Within r²SCAN, Hf₃ZrMo₄Si₄ (Pm, no. 6) is found to have an average volume per atom of 16.6 Å³ per atom. LaAuGa₆ (P4/mmm, no. 123) (under 5 GPa) was studied in PET-OMAD-S (machine-learned potential), where its average volume per atom equals 18.2 Å³ per atom. When KH2PO3S (Cm) is measured, the volume is 14.40 Å³/atom (293 K, diffraction). Within WC, KH2PO3S (Cm) is found to have an average volume per atom of 14.4 Å³ per atom. La2AgIn3 (Cm) was studied in HSE, where its average volume per atom equals 27.5 Å³ per atom. Within PET-OMAD-S (machine-learned potential), Ga₂Al₅P₄As₃ (R3m, no. 160) is found to have an average volume per atom of 21.4 Å³ per atom. Within r²SCAN+D3(BJ)-ATM, Na₄Be₄AsP₃ (I4mm, no. 107) is found to have an average volume per atom of 15.8 Å³ per atom. Li₂Mg₃NpS₆ (C2/m, no. 12) was studied in r²SCAN, where its average volume per atom equals 18.6 Å³ per atom. Within r²SCAN+rVV10, Rb2TiSb2Se6 (C2/m) is found to have an average volume per atom of 30.2 Å³ per atom. Within GGA-PBEsol, ScCu₅ (F-43m, no. 216) is found to have an average volume per atom of 13.0 Å³ per atom. In experiments on FePt (P4/mmm), the volume is 13.70 Å³/atom (diffraction). FePt (Pmma, no. 51) was studied in GGA-PBEsol, where its average volume per atom equals 13.3 Å³ per atom. Within GGA-PBEsol, FePdNi6 (P-6m2) is found to have an average volume per atom of 11.1 Å³ per atom. NbPt (P4/mmm) was studied in r²SCAN, where its average volume per atom equals 16.1 Å³ per atom. Rb2Cd2TeO6 (C2/m) was studied in r²SCAN, where its average volume per atom equals 16.7 Å³ per atom. Within r²SCAN+U, CuPt₂RhO₆ (C2/m, no. 12) is found to have an average volume per atom of 14.2 Å³ per atom. Within r²SCAN, Sr2Pd3Sb4 (I4/mmm) is found to have an average volume per atom of 25.1 Å³ per atom. Measurements on MnMoO4 (C2/m) find a volume of 14.23 Å³/atom (diffraction). α-MnMoO₄ (C2/m, no. 12) was studied in revPBE, where its average volume per atom equals 15.1 Å³ per atom. Within r²SCAN, Li₇Nb₈O₂₄ (P1, no. 1) is found to have an average volume per atom of 10.9 Å³ per atom. Within r²SCAN+rVV10, NbAu₅ (Cmmm, no. 65) is found to have an average volume per atom of 17.4 Å³ per atom. Measurements on unstrained InSb (F-43m) find a volume of 33.85 Å³/atom (diffraction). Within GGA-PBEsol, InSb-IV (Cmcm, no. 63) (ε_[100] = +1.2%, uniaxial) is found to have an average volume per atom of 27.3 Å³ per atom. Within r²SCAN+rVV10, BaIn2Te4 (Cccm) is found to have an average volume per atom of 37.8 Å³ per atom. TiV2O4 (Cmmm) was studied in r²SCAN+U, where its average volume per atom equals 11.1 Å³ per atom. Ti₃VMo (P2₁/m, no. 11) was studied in r²SCAN, where its average volume per atom equals 16.2 Å³ per atom. Na₅BiF₈ (C2/m, no. 12) was studied in WC, where its average volume per atom equals 16.2 Å³ per atom. Within DFT-LDA, RbKZnO₂ (I4mm, no. 107) is found to have an average volume per atom of 20.2 Å³ per atom. Within GGA-PBEsol, In₂AlGaS₄ (C2, no. 5) is found to have an average volume per atom of 23.3 Å³ per atom. Ge₇Si₃ (R3m, no. 160) was studied in HSE, where its average volume per atom equals 22.0 Å³ per atom. Within MS-B86bl, MgCuSTe (P4/mmm, no. 123) (under 4.5 GPa) is found to have an average volume per atom of 18.8 Å³ per atom. In experiments on Sc2Co (I4/mcm), the volume is 19.04 Å³/atom (diffraction). Within PBE+D3, Sc₂Co (I4/mcm, no. 140) is found to have an average volume per atom of 17.8 Å³ per atom. Sb₂Te₃Se₂ (Cm, no. 8) was studied in r²SCAN+D3(BJ), where its average volume per atom equals 35.6 Å³ per atom. Be₅Ti (P6/mmm, no. 191) was studied in MS2, where its average volume per atom equals 9.3 Å³ per atom. AuTaBr6 (R-3) was studied in SevenNet-0 (machine-learned potential), where its average volume per atom equals 30.8 Å³ per atom. Fe₆Be₂H (Fm-3m, no. 225) was studied in r²SCAN, where its average volume per atom equals 9.9 Å³ per atom.